Computed values

Q: What does DFT (LDA) give for SbAsTe3 in Pm (Pm order with 50% unlike pairs) (remark: doubtful: it includes the strain energy of another functional's geometry)?
A: The energy relative to the P21/m ordering is 0.147 meV/atom.

Q: What does hybrid DFT (HSE06) give for CsYHgSe3 in Cmcm (-0.75% strain applied along the [010] axis)?
A: The calculated bandgap is 2.4 eV.
As measured, unstrained CsYHgSe3 (Cmcm) has a band gap of 2.54 eV (single crystal, (001) face, single-crystal optical absorption).

Task: estimate the r2SCAN with HSE06 band edges result for N replacing O in Ba2SrTeO6 in R-3 (remark: further charges may be stable).
Answer: number of unpaired electrons per defect of charge +3 0.00, number of unpaired electrons per defect of charge +2 1, number of unpaired electrons per defect of charge 0 1 and number of unpaired electrons per defect of charge -1 0.00

Task: estimate the hybrid DFT (HSE06) result for the H–H complex (H_i–H_i) in HfO2 in Pca2_1 (remark: shallow levels aren't counted).
Answer: highest stable charge state q_max 2 e and most negative thermodynamically stable charge state -2 e